Calculated properties

[SevenNet-0 (machine-learned potential)] Ag3BiSe4 [Fmm2]: volume = 29.4 Å³/atom
[r²SCAN] Y2MgS3 [P-3m1]: volume = 20.1 Å³/atom
[r²SCAN] Mn3CoP [P4mm]: volume = 17.3 Å³/atom
[MS1] VCu [Pm-3m]: volume = 12.6 Å³/atom
[r²SCAN] Sr2MgPt3Si4 [P-4m2]: volume = 18.9 Å³/atom
[r2SCAN+rVV10] Au2BiSb [R-3m]: volume = 23.9 Å³/atom
[r²SCAN] Al4PAsSb2 [I-42m]: volume = 25.3 Å³/atom
[r2SCAN+U] Ba3Ta2MoO9 [P-3m1]: volume = 13.9 Å³/atom
[r²SCAN] ScV2O4 [I41/amd]: volume = 11.2 Å³/atom
[DFT-LDA] TiSnPtS6 [R3]: volume = 19.4 Å³/atom
[r²SCAN] ScNb [P21/m]: volume = 20.7 Å³/atom
[r2SCAN+D3(BJ)] NbW3Se7Te [P3m1]: volume = 21.4 Å³/atom
[vdW-DF] BaMgAsBr [P4/nmm], (110) in-plane biaxial strain of +2%: volume = 32.4 Å³/atom
[r²SCAN] beta-beryllium monoxide: volume = 7.1 Å³/atom [measured: volume = 6.97 Å³/atom (diffraction)]
[r2SCAN+rVV10] La6Sb3AsP2 [C2/m]: volume = 31.4 Å³/atom
[r²SCAN] Co3Pt13 [Amm2]: volume = 14.8 Å³/atom
[PBEsol+D3(BJ)] CaGaPO [P3m1]: volume = 17.3 Å³/atom
[BLYP] V3Mo5 [P4/mmm]: volume = 15.4 Å³/atom
[r²SCAN] YScGe [I4/mmm]: volume = 23.3 Å³/atom
[DFT-LDA] GaBP2 [P-4m2], +1.2% biaxial strain in the (110) plane: volume = 15.4 Å³/atom
[GFN1-xTB (tight binding)] Ga6AlP6As [R3m], under an applied pressure of 2 GPa: volume = 21.9 Å³/atom
[HSE] Y6AsPS4 [C2/m]: volume = 21.8 Å³/atom
[r2SCAN+rVV10] Bi15Po2O16Cl15 [P4mm]: volume = 19.1 Å³/atom
[EAM (force field)] TiTa7 [P4/mmm]: volume = 18.0 Å³/atom
[r²SCAN] Ga2ZnN [Cmcm]: volume = 13.4 Å³/atom
[r2SCAN+rVV10] C11H10Cl2N2 [Cc]: volume = 10.3 Å³/atom
[GGA-PBEsol] BaFePtP2 [F222]: volume = 19.0 Å³/atom
[r²SCAN] monoclinic samarium(III) molybdate: volume = 14.0 Å³/atom
[r²SCAN] LuAgSn [P63mc]: volume = 22.8 Å³/atom
[r2SCAN0] Fe2VSn [Fm-3m]: volume = 15.2 Å³/atom [measured: volume = 13.23 Å³/atom (diffraction)]
[GGA-PBEsol] SrPb2Te3 [C2/m]: volume = 34.4 Å³/atom
[r²SCAN] NbV7Mo4 [P-1]: volume = 14.4 Å³/atom